Q: What does r2SCAN + SOC give for ScCuGe (P-62m) (remark: The undoped crystal's own electrons and holes change the coefficient by 10 μV/K or more up to 10²¹ per cm³ at 300 K, up to 10²¹ at 600 K and up to 10²¹ at 900 K, and the second set's often at heavier doping and lower temperature too. Those values, of which some even have their sign reversed, hang on the overlap, and on giving electrons and holes the same relaxation time. r2SCAN can close a real gap. HSE06 gives these bands no gap)?
A: The undoped Seebeck coefficient (300 K) is -13 μV/K, the undoped Seebeck coefficient (600 K) is -15 μV/K and the undoped Seebeck coefficient (900 K) is -8 μV/K.

Task: estimate the hybrid DFT (HSE06) result for BiGaTe (Cm).
Answer: calculated band gap 1.5 eV

Task: estimate the PBE0 result for In3AlSbP2As (Ima2).
Answer: calculated band gap 1.4 eV

Q: What does r2SCAN+rVV10 give for a (01-11)-oriented surface of CuI (P-3m1) (Cu-terminated, with I beneath)?
A: The outer atoms move out from slab middle (Cu) is -1.06 Å.

Task: estimate the DFT (r2SCAN) result for Ca<sub>2</sub>Pt<sub>4</sub>AgGa<sub>3</sub> (P-4m2).
Answer: electrons per atom (filled shells, Ga 4p) 2.4 and band centre from the Fermi level (filled shells, Ga 4p) -3.52 eV

Q: What does r2SCAN+D3(BJ)-ATM give for RbTaH<sub>6</sub> (Pmmm) (2.5 GPa)?
A: The volume is 11 Å³/atom.

Q: What does MS-B86bl give for LiHf<sub>3</sub>O<sub>6</sub> (Cm)?
A: The density of states within about 0.2 eV of the Fermi level is 0.302 states/eV per atom.

Q: What does r2SCAN+rVV10 give for TiS<sub>2</sub> (R-3m)?
A: The field gradient Vzz (Ti) is -1.72 ×10²¹ V/m², the field gradient's asymmetry (Ti) is 0.00, the quadrupole coupling size (Ti) is 10.3 MHz, the highest NQR line (Ti) is 2.20 MHz, the field gradient Vzz (S) is -1.47 ×10²¹ V/m² and the field gradient's asymmetry (S) is 0.00.

Q: What does DFT (r2SCAN) give for Sc<sub>2</sub>Hf<sub>2</sub>Sn<sub>2</sub>C (I4/mmm)?
A: The absorption of a small sphere in water (400 to 700 nm) is 14 μm²/μm³ and the absorption of a small sphere in water (700 to 1350 nm) is 4.7 μm²/μm³.

Q: What does AMSET (r2SCAN's bands fitted to HSE06's, with spin-orbit coupling) give for SrGeO<sub>3</sub> (Pm-3m) (temperature: 300, bands: hse06, carriers: electrons, doping: 19)?
A: The mobility of electrons at 300 K by AMSET is 365 cm²/(V s), the mobility of electrons at 300 K by AMSET along the second-best axis is 365 cm²/(V s), the share of polar phonons in the pure crystal's scattering of electrons at 300 K is 95 %, the rate at which polar phonons scatter electrons in the pure crystal at 300 K is 22.4 per ps, the mobility with 10¹⁹ electrons per cm³ at 300 K by AMSET is 277 cm²/(V s) and the conductivity with 10¹⁹ electrons per cm³ at 300 K by AMSET is 444 S/cm.

Task: estimate the DFT (r2SCAN) result for YCoC2 (Cc).
Answer: log moment slope with log volume 4.80 and hydrostatic bulk modulus 180 GPa

Task: estimate the DFT (PBEsol) result for Mg<sub>2</sub>NbPd<sub>3</sub> (P4/mmm) (-1% (100) biaxial strain) (remark: without LO-TO splitting).
Answer: top optical phonon 302 cm-1

Task: estimate the DFT (r2SCAN) result for Ti6IrPd (I4/mmm).
Answer: width of hyperbolic range 0.00 eV and mean interband ε2 from 800 to 2500 nm 47

Q: What does r2SCAN+U give for columbite-type NiV<sub>2</sub>O<sub>6</sub> (T = 600 K)?
A: The cubic forces at classical thermal displacements percent of harmonic is 20, the four phonon percent of heat carrying phonons scattering is 9 and the tunnelling percent of conductivity is 31.

Q: What does DFT (r2SCAN) give for 6H-BaRuO3 (P63/mmc)?
A: The vibrational free energy (50 K) is 53 meV/atom, the vibrational free energy (100 K) is 51 meV/atom, the vibrational free energy (200 K) is 38 meV/atom, the vibrational free energy (298 K) is 17 meV/atom, the vibrational free energy (600 K) is -86 meV/atom and the vibrational free energy (1000 K) is -279 meV/atom.

Q: What does r2SCAN+rVV10 give for amorphous Hf<sub>0.61</sub>La<sub>0.39</sub>O<sub>0.92</sub>N<sub>0.59</sub> (remark: a learned potential made the glass)?
A: The Cahill-Pohl minimum thermal conductivity at 300 K is 0.76 W/(m K), the Cahill-Pohl minimum thermal conductivity at high temperature is 0.82 W/(m K), the longitudinal speed of sound is 4.37 km/s and the transverse speed of sound is 2.26 km/s.

Q: What does PET-OMat-S (machine-learned potential) give for ordered In<sub>0.2</sub>Ga<sub>0.8</sub>P<sub>0.4</sub>As<sub>0.6</sub> (Imm2)?
A: The volume is 24 Å³/atom.

Q: What does hybrid DFT (HSE06) give for Cs<sub>3</sub>YTa<sub>2</sub>O<sub>8</sub> (P-3m1)?
A: The calculated least direct gap is 6.15 eV, the calculated band gap with spin-orbit coupling is 6.03 eV and the calculated least direct gap with spin-orbit coupling is 6.12 eV.

Task: estimate the DFT (r2SCAN) result for BaZrO<sub>3</sub> (Imma).
Answer: shear modulus 95.3 GPa, Young's modulus 237 GPa, Poisson ratio 0.25, density 6.18 g/cm³, hydrostatic bulk modulus 156 GPa and universal anisotropy index 0.04
In the lab, BaZrO3 (Pm-3m) shows a shear modulus of 103 GPa, a Young's modulus of 240.5 GPa (polycrystal, 96% dense, 298 K), a Poisson's ratio of 0.237 (polycrystal, 96% dense, 298 K) and a density of 6.26 g/cm³ (pycnometry).

Q: What does DFT (PBEsol) give for TbMnSb<sub>2</sub> (P4/nmm) (+2.4% (001) biaxial strain)?
A: The strain normal to the (001) plane is -2.152 %.

Q: What does G0W0 with spin-orbit coupling give for TiSn<sub>5</sub>O<sub>12</sub> (P-42<sub>1</sub>m)?
A: The calculated band gap is 3.2 eV.

Q: What does DFT (r2SCAN) give for ThHg<sub>2</sub>Cd (Fm-3m)?
A: The states at the Fermi level per eV per atom of its element (Th 6d) is 0.59, the states at the Fermi level per eV per atom of its element (Th 5f) is 0.36, the states at the Fermi level per eV per atom of its element (Hg 5d) is 0.016 and the states at the Fermi level per eV per atom of its element (Cd 4d) is 0.006.

Task: estimate the DFT (r2SCAN) result for RaRh2O6 (P-31m).
Answer: sizes of spin moments (with spin-orbit coupling, Rh) 0.43 μB

Q: What does r2SCAN+rVV10 give for LiNd<sub>5</sub>Se<sub>8</sub> (I-4)?
A: The nearest neighbours (Li–Se) is 2.90 Å and the nearest neighbours (Nd–Se) is 2.95 Å.